Simulation summary

ordered GeHgS1.5Te0.5 in #8 was studied in PET-MAD-S 1.6 (machine-learned potential), where its enthalpy of formation equals -0.15 eV per atom.

Within r²SCAN+rVV10, Pu2AgK3S6 in #12 is found to have an energy above the convex hull of 32 meV per atom, a cohesive energy per atom of 4.18 eV per atom, a crystal density of 4.95 g/cc and a heat of formation with spin-orbit effects included of -1.548 eV per atom.

SrCu4BiP2 in P4/mmm was studied in DFT (r2SCAN), where its absolute value of eQV_zz/h at the copper nucleus equals 22.5 MHz, its max. NQR freq. (Cu) equals 11.2 MHz, its EFG V_zz (Bi) equals -24.4 ×10²¹ V/m², its Bi-site field-gradient asymmetry parameter equals 0.00, its absolute value of eQV_zz/h at the bismuth nucleus equals 249 MHz and its max. NQR freq. (Bi) equals 41.4 MHz.

Y3Sc3In2N8 in P2/m was studied in PET-OMAD-S+D3(BJ) (machine-learned potential), where its enthalpy of formation equals -1.53 eV per atom.

Within r²SCAN+rVV10, GeTa2O7 in #14 is found to have an atomic volume of 11.0 Å³ per atom.

Li2SnO3 (lithium stannate) in #65 was studied in hybrid DFT (HSE06), where its d_max from O to its first coordination shell equals 2.153 Å.

Y migration by the vacancy mechanism in Y7Rh3 in P63mc (path: the easiest that leads in all three directions) was studied in r²SCAN on a learned potential's paths, where its migration barrier E_m for 3D percolation equals 0.57 eV.

Within DFT (r2SCAN), CaFe2O4-type strontium yttrium oxide is found to have a shear elastic modulus of 68 GPa and a Young modulus of 173 GPa. Measurements on it find a shear modulus of 64 GPa (polycrystal, 99% dense, ultrasonic pulse-echo) and a Young's modulus of 162 GPa (CaFe2O4 type, orthorhombic, ceramic, 298 K, about 99% dense, ultrasonic pulse-echo).

Within DFT (r2SCAN), BiHf7 in #139 is found to have an unscreened Drude plasma frequency ħω_p of 2.98 eV, a smallest principal value of unscreened ħω_p of 2.60 eV, a lowest plasmon energy ħω_pl of 16.83 eV, a fraction of incident sunlight absorbed by an opaque specimen of 42 %, a light transmittance τ_v of a 10 nm layer of 24 % and a hyperbolic bandwidth of 0.00 eV.

Within r²SCAN with HSE06 band edges, the ScPt3/diamond(001) contact (remark: this method failed its lab check) is found to have an E_c − E_F at the interface of 4.31 eV and an E_F − E_v at the interface of 0.99 eV.

amorphous Co59Ta20Fe15B6 was studied in DFT (r2SCAN) (remark: a learned potential made the glass), where its specific heat capacity in the harmonic approximation at 500 K equals 0.300 J g⁻¹ K⁻¹ and its specific heat capacity in the harmonic approximation at 600 K equals 0.303 J g⁻¹ K⁻¹.

Within r²SCAN with HSE06 band edges, an O self-interstitial in BaGeSi3O9 in #188 (remark: further charges may be stable) is found to have an E(0/-) - E_VBM of 2.53 eV, an E_CBM - E(0/-) of 3.47 eV, an E(-/2-) - E_VBM of 2.79 eV and an E_CBM - E(-/2-) of 3.21 eV.

GaInSc2LuN5 in #44 was studied in SCAN (remark: doubtful: it includes the strain energy of another functional's geometry), where its enthalpy of formation equals -1.24 eV per atom.

Pt6RhNi2La3 in #166 was studied in DFT (r2SCAN) (remark: metallic, and in good metals electrons carry most of the heat), where its B/G ratio equals 2.63, its longitudinal wave velocity equals 4.23 km s⁻¹, its S-wave velocity V_S equals 2.13 km s⁻¹, its Debye sound velocity v_D equals 2.39 km s⁻¹, its θ_D equals 270 K and its minimum phonon thermal conductivity equals 0.68 W/m-K.

Within DFT (r2SCAN), Sr4Ag2N in I4/mmm is found to have a ρλ figure of merit along the worst transport axis of 35.0 ×10⁻¹⁶ Ω m².

SnPtSi in #166 was studied in PBEsol+SOC, where its Δ_SC equals 0.32 meV, its relative variation of the superconducting energy gap Δ equals 19 %, its London penetration length equals 39 nm, its coherence length in the superconducting state equals 360 nm, its electronic heat capacity coefficient renormalised by electron-phonon coupling equals 4.5 mJ/(K² mol of formula units) and its Fermi-level density of states g(E_F) summed over spin equals 0.38 per eV per atom.

Within TASK, AlIn4N4Sb in #160 is found to have an electronic density of states near the Fermi level (within about 0.2 eV) of 0.119 states/eV per atom.

Ca vacancy in Ca2Al2Sn2O9 in Pbcn was studied in r²SCAN with HSE06 band edges, where its E(-/2-) - E_VBM equals 2.08 eV and its E_CBM - E(-/2-) equals 2.76 eV.

Within r²SCAN+rVV10, a tetragonal WSi2(001)/tetragonal Bi2MgO6(100) junction is found to have a minimum interfacial distance of 1.57 Å and an interface dipole Δ of -2.73 eV.

Within DFT (r2SCAN), AgMg2Ca in #129 is found to have a Fermi-level DOS projected onto Ca 3d orbitals (per eV per Ca atom) of 0.60 and a Fermi-level DOS projected onto Ag 4d orbitals (per eV per Ag atom) of 0.029.

Pt(001) on CdF2(110) (fluorite structure) was studied in r²SCAN+rVV10 (remark: this method failed a lab check: a work of adhesion's change between two substrates), where its W_sep equals 1.06 J/m², its adhesion work (no more than twice the surface energy of the metal) equals 1.06 J/m² and its contact angle (CA) equals 125 °.

Negative charge carriers (e⁻) in β-tellurium dioxide in #61 was studied in r²SCAN+SOC, where its 900 K Seebeck coefficient when doped to 1e+18 carriers per cubic centimeter equals -562 μV K⁻¹, its 900 K Seebeck coefficient when doped to 1e+19 carriers per cubic centimeter equals -365 μV K⁻¹ and its 900 K Seebeck coefficient when doped to 1e+20 carriers per cubic centimeter equals -177 μV K⁻¹.

Within r²SCAN+U, Co3ZnF8 in #21 is found to have an elastic stiffness C11 of 77.4 GPa, an elastic stiffness C12 of 38.4 GPa, an elastic stiffness C13 of 49.8 GPa, an elastic stiffness C22 of 79.6 GPa, an elastic stiffness C23 of 42.0 GPa and an elastic stiffness C33 of 128 GPa.

Fe21Zr2B6 in #225 was studied in DFT (r2SCAN), where its NN Fe–B separation equals 2.13 Å, its closest Fe–Fe contact distance equals 2.38 Å and its NN Zr–Fe separation equals 2.58 Å.

Within r²SCAN+rVV10, Rb2AgAu3I8 in C2/c is found to have a shear elastic modulus of 7.2 GPa, a Young modulus of 18.8 GPa, a negative ratio of transverse to axial strain of 0.31, a crystal density of 6.18 g/cc, a bulk modulus of 16.3 GPa and a universal anisotropic index of 0.60.

Within HSE06+SOC, holes in Na2UO4 in Pbam is found to have a 600 K Seebeck coefficient when doped to 1e+18 carriers per cubic centimeter of 736 μV K⁻¹, a 600 K Seebeck coefficient when doped to 1e+19 carriers per cubic centimeter of 538 μV K⁻¹, a 600 K Seebeck coefficient when doped to 1e+20 carriers per cubic centimeter of 341 μV K⁻¹ and a 600 K Seebeck coefficient when doped to 1e+21 carriers per cubic centimeter of 156 μV K⁻¹.

HfIn2MnO6 in #146 was studied in r²SCAN+U, where its EFG V_zz (Mn) equals 2.70 ×10²¹ V/m², its Mn-site field-gradient asymmetry parameter equals 0.00, its absolute value of eQV_zz/h at the manganese nucleus equals 21.5 MHz, its max. NQR freq. (Mn) equals 6.45 MHz, its EFG V_zz (Hf) equals 11.2 ×10²¹ V/m² and its Hf-site field-gradient asymmetry parameter equals 0.00.

ZnCN2 (zinc cyanamide) in #122 was studied in DFT (r2SCAN), where its lattice thermal conductivity along the a axis at 300 K from the Boltzmann transport equation with r2SCAN equals 5.95 W/m-K, its component of the lattice thermal conductivity tensor along b at 300 K (DFT-r2SCAN, BTE) equals 5.95 W/m-K, its c-axis phonon thermal conductivity κ_ph at T = 300 K (Boltzmann transport equation, r²SCAN meta-GGA) equals 7.11 W/m-K, its κ-weighted median phonon MFP (r2SCAN, BTE, 300 K) equals 46.1 nm, its κ_L (avg., isotopically pure, 300 K, r2SCAN-BTE) equals 6.42 W/m-K and its four-phonon contribution to the total scattering rate of heat-carrying phonons at 300 K (BTE, r2SCAN) equals 31.0 %.

Within r²SCAN with spin-orbit coupling, Ba2PtIn2BiAs2 in P3m1 is found to have a mean spin-splitting energy ⟨ΔE⟩ at E_F (r²SCAN) of 159 meV.

Within DFT (r2SCAN), AlAu2EuSi in #129 is found to have a Fermi-level density of states of 0.50 per eV per atom.

Within PET-OMat-S (machine-learned potential), FeVAs2O8F2 in P-1 is found to have a min. optical phonon freq. at Γ (imag. as negative) of 83.77 cm-1.

Within DFT (r2SCAN), MgPtIn4 in I4/mcm is found to have a NN Mg–Pt separation of 2.74 Å and a NN Pt–In separation of 2.90 Å.